Calculated properties

At the r2SCAN+rVV10 level, monoclinic Pb₅BaBr₁₂ (space group C2/m) shows a calculated bandgap of 2.75 eV.

According to r2SCAN+U, monoclinic CuCrO₂ (cuprous chromite) (space group C2/m) has a stiffness coefficient c11 of 230 GPa, a stiffness coefficient c12 of 77.5 GPa, a stiffness coefficient c13 of 139 GPa, a stiffness coefficient c22 of 265 GPa, a stiffness coefficient c23 of 130 GPa and a stiffness coefficient c33 of 495 GPa.

According to r2SCAN+rVV10, monoclinic C₁₇H₁₈O₂ (space group P2₁) has a ΔHf of -0.13 eV/atom.

At the r2SCAN+rVV10 with HSE06 band edges level, a tetragonal MgF₂ (101)/SnSe (100) [Pnma] junction, fit 2 shows a VBO (film − the substrate) of -6.25 eV and a CBO (film − the substrate) of 2.39 eV.

At the r²SCAN level, the cubic vanadium mononitride(111) surface (a half-occupied layer of V termination above N) shows a directionally averaged tensile surface stress of 1.3 N/m.

According to r²SCAN, trigonal WSnSrO₆ (space group P-31c) has an electron–LO-phonon coupling constant αe of 3.28, an electron polaron binding energy of 201 meV, a Fröhlich polaron coupling constant for holes of 6.99 and an effective longitudinal optical phonon frequency of 62 meV.

According to r²SCAN, BaSr3Ca2Mo2O12 (space group R3m) (remark: signs depend on the cell's orientation) has a second-order NLO tensor element d33 of -2.34 pm/V, a second-order NLO tensor element d22 of -0.42 pm/V and a second-order NLO tensor element d31 of 0.21 pm/V.

At the r2SCAN with HSE06 band edges level, a carbon-on-aluminum antisite defect (C(Al)) in orthorhombic Al₄CO₄ (aluminum tetraoxycarbide) (space group Cmc2₁) (Wyckoff position 8b at (0.23, 0.34, 0.79)) shows a 0–0 transition energy for hole capture starting from charge state 0 of 2.79 eV, a relaxation energy for hole capture in charge state 0 of 0.29 eV, an emission peak energy for radiative hole capture in charge state 0 of 2.50 eV and a PL FWHM (300 K, hole capture, initial charge 0) of 0.29 eV.

At the r²SCAN level, orthorhombic CrPd₃O₆ (space group Cmmm) shows a (ρλ)_max (worst transport axis) of 701 ×10⁻¹⁶ Ω m².

According to r2SCAN+rVV10 shifted to the HSE06 gap, orthorhombic GaBa₃S₄Br (space group Pnma) has a direct-transition absorption onset at α = 1 × 10⁴ cm⁻¹ of 4.39 eV, a calculated absorption onset relative to the band gap of 0.32 eV, a direct-transition absorption onset at α = 10 × 10⁴ cm⁻¹ of 4.79 eV, an α at 589 nm (direct transitions only) of 0.00 per μm and an ideal solar cell efficiency η (thickness L = 0.5 μm, direct absorption) of 0.0 %.

According to r²SCAN, tetragonal Ir₂Nb₂Y (space group I4/mmm) has an Y 4d contribution to N(EF) in states per eV per Y atom of 0.72, a Nb 4d contribution to N(EF) in states per eV per Nb atom of 0.66 and an Ir 5d contribution to N(EF) in states per eV per Ir atom of 0.20.

According to r²SCAN, monoclinic TiCr₂Na₂S₆ (space group C2/m) (evaluated at temperature T = 600 K) has a wavenumber below which modes carry 50% of the heat in a polycrystal with 100 nm grains of 76 cm^-1 and a wavenumber below which modes carry 90% of the heat in a polycrystal with 100 nm grains of 205 cm^-1.

At the r²SCAN level, BaNiSn2Ge (space group I4mm) shows a stiffness coefficient c11 of 115 GPa, a stiffness coefficient c12 of 42.8 GPa, a stiffness coefficient c13 of 41.6 GPa, a stiffness coefficient c33 of 119 GPa, a stiffness coefficient c44 of 41.8 GPa and a stiffness coefficient c66 of 43.0 GPa.

At the HSE level, substitutional cobalt on the copper site (Co(Cu)) in tetragonal AlInCu₂Se₄ (space group I-42m) shows a transition level ε(1+/0) measured from the VBM of 1.02 eV and a transition level ε(1+/0) measured down from the CBM of 0.16 eV.

According to Boltzmann equation in r2SCAN, with U's mass set to 53.9, trigonal USc₂O₆ (space group P-31m) (temperature: 300, mass of: U, mass: 53.9) has an average lattice thermal conductivity at 300 K (BTE, r2SCAN) with the atomic mass of one element changed of 12.48 W/(m·K), a phonon thermal conductivity κph in the highest-κ direction at 300 K, from the Boltzmann equation with r2SCAN and a modified mass for one element of 12.92 W/(m·K), a r2SCAN BTE phonon thermal conductivity κph in the direction of poorest heat conduction at 300 K, with one element assigned a different mass of 12.27 W/(m·K), a ratio of κph along the most conductive direction to that along the least conductive at 300 K with one element assigned a different mass (Boltzmann transport, r²SCAN meta-GGA) of 1.05, a direction-averaged κL at 300 K without isotope scattering (r2SCAN phonon BTE, modified atomic mass for one element) of 12.50 W/(m·K) and a r²SCAN BTE mode-averaged phonon linewidth normalized by frequency at 300 K with mass substitution on one element of 1.56 %.

At the r2SCAN+rVV10 with HSE06 band edges level, Hg vacancy in HgGa4As4Se (space group R3m) (in the growth that favours it most) shows a formation energy for EF in the middle of the band gap of 0.87 eV.

According to r²SCAN, HfTi (space group Cmcm) has a mean-field estimate of the ordering temperature of 27 K, a TCW of 27 K and a bandwidth of the spin-wave dispersion of 144 meV.

According to DD-RSH-CAM, orthorhombic LaGeN₂F (space group Cmcm) (under uniaxial strain of -2.4% in the [100] direction) has a calculated Eg (direct) of 3.361 eV.

According to HSE, the orthorhombic IrInBa₄O₈(041) surface (space group Cmmm) (BaO termination above In and 2 O, from the bulk band edges) has an E_vac − E_VBM of 3.94 eV.

At the r2SCAN with HSE06 band edges level, a missing aluminum atom (v(Al)) in monoclinic Al₄SiO₈ (space group C2/m) (4i, frac. coords. 0.46 0 0.28, growth conditions minimizing the defect's E_form) shows a formation energy for EF in the middle of the band gap of 1.04 eV.

According to BEEF-vdW, substitutional mercury on the zinc site (Hg(Zn)) in cubic ZnRuMnV (space group F-43m) (1 in every 8 substituted) (remark: doubtful: it includes the strain energy of another functional's geometry) has a substitution energy of 1.94 eV.

At the r2SCAN with HSE06 band edges level, S on N's site in P4ON6 (space group Pnnm) (site 8h at 0.18 0.88 0.3, in equilibrium with the phases into which the crystal would decompose) (remark: further charges may be stable) shows a formation energy for EF in the middle of the band gap of 2.05 eV.

According to r²SCAN, monoclinic Ga₂Au₄Mg₃ (space group C2/m) has an ε″ (interband, 3 eV) of 12 and an ε″ (interband, 5 eV) of 3.6.

Measurements on CdCu2SiS4 (Pmn21) find a volume of 19.24 Å³/atom (diffraction). At the r²SCAN level, wurtz-stannite CdCu₂SiS₄ shows an atomic volume of 19.1 Å^3/atom.